Simulation summary

monoclinic ZnWO₄ (P2/c) was studied in vdW-DF2, where its isotropic shear modulus equals 37.1 GPa, its effective isotropic Young modulus Y equals 101 GPa, its isotropic Poisson's ratio equals 0.362, its elastic constant C11 equals 194 GPa, its elastic constant C12 equals 76.2 GPa and its elastic constant C13 equals 97.5 GPa.
As measured, TiO2 (P42/mnm) has a shear modulus of 113.1 GPa (rutile), a Young's modulus of 283 GPa (rutile, ceramic), a Poisson's ratio of 0.28 (296 K, purity 99.6%, sample density 4.01 g/cm3), a C11 of 273 GPa (rutile, single crystal, 293 K), a C12 of 178 GPa (rutile, single crystal, 298 K, adiabatic) and a C13 of 147 GPa (rutile, single crystal). Within r2SCAN+D3, rutile TiO₂ is found to have an isotropic shear modulus of 119 GPa, an effective isotropic Young modulus Y of 307 GPa, an isotropic Poisson's ratio of 0.287, an elastic constant C11 of 295 GPa, an elastic constant C12 of 208 GPa and an elastic constant C13 of 168 GPa.
Measurements on SrCO3 (Pnma) find a shear modulus of 32 GPa (strontianite (aragonite type), single crystal, 298 K, aggregate from single-crystal stiffnesses, Brillouin spectroscopy). strontianite (SrCO₃) (Pnma) was studied in revPBE, where its isotropic shear modulus equals 25.9 GPa, its effective isotropic Young modulus Y equals 66.3 GPa, its isotropic Poisson's ratio equals 0.279, its elastic constant C11 equals 65.6 GPa, its elastic constant C12 equals 23.9 GPa and its elastic constant C13 equals 31.7 GPa.
In the lab, TmZn (Pm-3m) shows a shear modulus of 38.1 GPa (single crystal, 300 K, Hill average of measured single-crystal elastic constants), a Young's modulus of 97 GPa (single crystal, 300 K, Hill average of measured single-crystal elastic constants), a Poisson's ratio of 0.27 (single crystal, 300 K, Hill average of measured single-crystal elastic constants), a C11 of 103 GPa (300 K) and a C12 of 55.2 GPa (at 300 K). Within r2SCAN0, cubic TmZn (Pm-3m) is found to have an isotropic shear modulus of 46.8 GPa, an effective isotropic Young modulus Y of 116 GPa, an isotropic Poisson's ratio of 0.235, an elastic constant C11 of 111 GPa, an elastic constant C12 of 53.5 GPa and an elastic constant C13 of 53.5 GPa.
Experiment gives Nb (Im-3m) a shear modulus of 37.5 GPa (bcc), a Young's modulus of 103 GPa (wire), a Poisson's ratio of 0.38, a C11 of 245 GPa (single crystal, 298 K) and a C12 of 134 GPa (cubic, single crystal, 298 K). Nb was studied in revPBE, where its isotropic shear modulus equals 27.5 GPa, its effective isotropic Young modulus Y equals 78.2 GPa, its isotropic Poisson's ratio equals 0.422, its elastic constant C11 equals 238 GPa, its elastic constant C12 equals 130 GPa and its elastic constant C13 equals 130 GPa.